Simulation summary

At the RPBE level, BiMnO3 (space group C2/c) shows a spin magnetic moment μS on the manganese atom of 3.37 Bohr magnetons. Experimentally, BiMnO3 (monoclinic perovskite, C2) has an ordered moment of 3.2 μB (for Mn, 20 K, neutron powder diffraction). At the DFT (r2SCAN) level, LuMnO3 (space group P63cm) shows a spin magnetic moment μS on the manganese atom of 3.18 Bohr magnetons. In the lab, it shows an ordered moment of 3.7 μB (hexagonal YMnO3 type, for Mn, neutron diffraction). At the r2SCAN0 level, tephroite (Mn₂SiO₄) shows a spin magnetic moment μS on the manganese atom of 4.29 Bohr magnetons. In experiments on Mn2SiO4 (Pnma), the ordered moment is 5 μB (orthorhombic, for Mn, 4.2 K). According to RPBE, BaMn₂As₂ (space group I4/mmm) has a spin magnetic moment μS on the manganese atom of 3.59 Bohr magnetons. In experiments on BaMn2As2 (I4/mmm), the ordered moment is 3.88 μB (tetragonal ThCr2Si2-type, for Mn, 10 K, neutron powder diffraction).